DFT results

the ordered In₀.₇₅Ga₀.₂₅N(11-1) surface (space group #8) (InGaN₂ termination above In₂N₂, from the bulk band edges) was studied in HSE06, where its E_vac − E_CBM equals 5.1 eV.
Within r2SCAN+rVV10, P-43m Cu3VS4(110) on Pnma LaCrO3(001) is found to have a minimum distance across the interface d_min of 1.92 Å.
BSiAsN₄ (space group #146) was studied in MACE-MPA-0 (machine-learned potential), where its lowest optical phonon frequency at Γ (imaginary shown as negative) equals 79.51 1/cm.
Within r²SCAN, BaMnRuP₂ (space group #119) is found to have a C11 of 163 GPa, a C12 of 53.1 GPa, a C13 of 53.3 GPa, a C33 of 118 GPa, a C44 of 41.8 GPa and a C66 of 71.3 GPa.
Within r2SCAN+rVV10, La₂TeS₂ (space group #164) (600 K) is found to have a median phonon MFP for thermal transport of 16 nm, a median velocity of the phonons responsible for heat conduction of 2.0 km/s and a median τph (heat carriers) of 7.5 ps.
Within r2SCAN+rVV10, La3CoSb (space group Pnma) is found to have a Fermi-level DOS including spin-orbit effects of 0.52 per eV per atom.
Fe₂Rh₄GaAl (space group #123) was studied in r²SCAN, where its EFG tensor eigenvalue Vzz for Ga equals 0.12 ×10²¹ V/m², its EFG asymmetry parameter η at the Ga site equals 0.00, its magnitude of CQ(Ga) equals 0.513 MHz, its highest NQR transition frequency for Ga equals 0.257 MHz and its EFG tensor eigenvalue Vzz for Al equals -0.04 ×10²¹ V/m².
Np₂Ir₃Zn (space group #166) was studied in r²SCAN, where its number of electrons in occupied 6d states per Np atom equals 2.6, its centroid of the occupied Np 6d PDOS (EF = 0) equals -3.13 eV, its number of electrons in occupied 5f states per Np atom equals 4.1, its centroid of the occupied Np 5f PDOS (EF = 0) equals -1.05 eV, its number of electrons in occupied 5d states per Ir atom equals 8.0 and its centroid of the occupied Ir 5d PDOS (EF = 0) equals -2.91 eV.
Within r2SCAN+rVV10, C30H24CdN4O8 (space group P-1) is found to have a mean Bader basin volume V_Bader of N of 13.1 Å3, a mean Bader basin volume V_Bader of H of 5.4 Å3, a mean Bader basin volume V_Bader of Cd of 14.9 Å3, a mean Bader basin volume V_Bader of C of 9.5 Å3 and a mean Bader basin volume V_Bader of O of 17.5 Å3.
amorphous Sb43Ge22Te35 was studied in r2SCAN+rVV10 (remark: a learned potential made the glass; this method failed its lab check; its conductivities tend to be low), where its Allen-Feldman thermal conductivity at 600 K equals 0.162 W/(m·K).
Rb2PtSe2 (space group Immm) was studied in r2SCAN+rVV10, where its effective mass of electrons equals 0.66 m_0.
Within PBEsol, Mo₄IrRhCo₂ (space group #123) (superlattice, 1/1 stacking) is found to have an E_form of -0.1 eV per atom.
Within HSE06, Cu₂GeS₃ (space group #44) is found to have a theoretical smallest valence-to-conduction band separation at the same k-point of 0.65 eV, a theoretical band-gap energy (incl. SOC) of 0.65 eV and a theoretical min. direct gap (incl. SOC) of 0.65 eV. When Cu2GeS3 (Cc) is measured, the band gap is 1.65 eV (powder, 295 K, quantum-efficiency edge).
the rhombohedral LaAlO₃(10-14)/cubic CeO₂(110) interface was studied in r2SCAN+rVV10, where its work of separation per unit area equals 1.42 J/m2, its minimum distance across the interface d_min equals 2.28 Å and its interface dipole potential step ΔV equals 1.55 eV.
A zinc-for-lithium substitution in CsLiSO₄ (space group #62) (in the growth regime where the defect forms most readily) was studied in r2SCAN with HSE06 band edges (remark: The perfect crystal gains by a distortion that a defect or a carrier set off in another calculation, so it is probably unstable at 0 K, and these numbers are for the undistorted form), where its ΔEf(q = +1) with the Fermi energy at the VBM equals -2.53 eV, its ΔEf(q = 0) with the Fermi energy at the VBM equals 2.73 eV and its ΔEf(q = -1) with the Fermi energy at the VBM equals 7.40 eV.
Within r²SCAN, Ti₂MoRu (space group #123) is found to have a titanium 3d density of states at the Fermi energy per eV per titanium atom of 0.59, a molybdenum 4d density of states at the Fermi energy per eV per molybdenum atom of 0.87 and a ruthenium 4d density of states at the Fermi energy per eV per ruthenium atom of 0.30.
LuYO₄ (space group #8) was studied in r²SCAN (remark: doubtful), where its harmonic average of the effective mass of holes over crystal directions equals 2.096 m_0.
Within r²SCAN, Mg₂TiRh₂ (space group #65) (remark: elastically unstable) is found to have a density of 5.85 g/cc.
Within r2SCAN+U, MnUO₄ (space group #74) (600 K) is found to have a cubic-to-harmonic force ratio in percent at classical thermal displacements of 20, a percent 4-phonon contribution to τ⁻¹ of heat-carrying phonons of 12 and a percentage contribution of tunneling to thermal conductivity of 16.
Within a dielectric-dependent hybrid + SOC, K₀.₅Ag₀.₅TaO₃/KTaO₃ grown on K₀.₅Ag₀.₅TaO₃(001) (remark: this method failed a lab check: barrier for electrons) is found to have a conduction band step from the first layer to the second layer of -0.0827 eV.
BaMgPd₂Zn₂ (space group #164) was studied in r²SCAN, where its real relative permittivity (n² − k²) at 633 nm equals -9.6 and its imaginary part of the dielectric constant at a wavelength of 633 nm equals 11.
Within r2SCAN+U+rVV10, NiSbO(PO₄) (space group #14) is found to have a largest atomic magnetic moment of 1.68 μ_B, a μ_0M_s of 0.00 T and an energy by which FM order is favored over the best competing order of -1 meV per magnetic atom.
Mn₂FeAs (space group #216) ([111] axis strained by +1%, remaining dimensions unchanged) was studied in r²SCAN (remark: doubtful), where its net magnetic moment μ equals 0.8 μB per atom.
Within r2SCAN+rVV10, Tl₂SiF₆ (space group #186) is found to have a density of 6.62 g/cc, a ΔE vs. competing phases of -53 meV atom⁻¹ and a cohesive energy of 4.51 eV per atom. Experimentally, Tl2SiF6 (Fm-3m) has a density of 5.72 g/cm³.
Within r2SCAN+U, ZnAlCrO4 (space group Imma) is found to have an electron density-of-states effective mass of 1.6 m_0, an effective density of states in the conduction band at 300 K of 5.1e+19 cm^-3, an energy difference from the first conduction band to the next with the same spin of 0.00 eV, a hole eff. mass of 3.1 m_0, a density of states effective mass of holes of 6.1 m_0 and a valence band effective density of states Nv at 300 K of 3.8e+20 cm^-3.
YCuAu₂ (space group #139) (at the lattice parameters of YPtAu₂) was studied in LDA, where its electronic density of states near the Fermi level (within about 0.2 eV) equals 0.539 states/eV per atom and its mean magnitude of the group velocity on the Fermi surface equals 4.734 10⁵ m/s.
Within r²SCAN, chalcopyrite AgGaS₂ (space group #122) is found to have a P-wave velocity of 4.52 km/s, a transverse sound velocity of 2.08 km/s and a T_Debye of 249 K. As measured, it has a Debye temperature of 255 K (T → 0 K).
Within a learned potential, on slabs that it relaxed and DFT didn't, KLi5Nb6O12 (space group P-3m1) is found to have an area fraction of the dominant facet family in the Wulff shape (MLIP-relaxed slabs, no DFT relaxation) of 62 %, an elongation of the Wulff construction from slabs optimized with a machine learning interatomic potential but not with DFT of 1 and a Wulff particle sphericity Ψ (surface slabs relaxed by a machine-learning force field, not DFT) of 0.72.
Within r²SCAN, Ca₂Pt₃Cu (space group #194) is found to have an average interband ε₂ between 800 and 2500 nm of 31.
TaIr2Zn (space group I4/mmm) was studied in r²SCAN, where its tantalum 5d density of states at the Fermi energy per eV per tantalum atom equals 0.32, its iridium 5d density of states at the Fermi energy per eV per iridium atom equals 0.22 and its zinc 3d density of states at the Fermi energy per eV per zinc atom equals 0.009.
Within r²SCAN, CaNiBN (space group #129) is found to have a C11 of 224 GPa, a C12 of 99.7 GPa, a C13 of 89.7 GPa, a C33 of 244 GPa, a C44 of 77.8 GPa and a C66 of 123 GPa.
Mg₂PdO₄ (space group #74) (300 K) was studied in r²SCAN, where its median phonon MFP for thermal transport equals 140 nm, its median velocity of the phonons responsible for heat conduction equals 4.0 km/s and its median τph (heat carriers) equals 32 ps.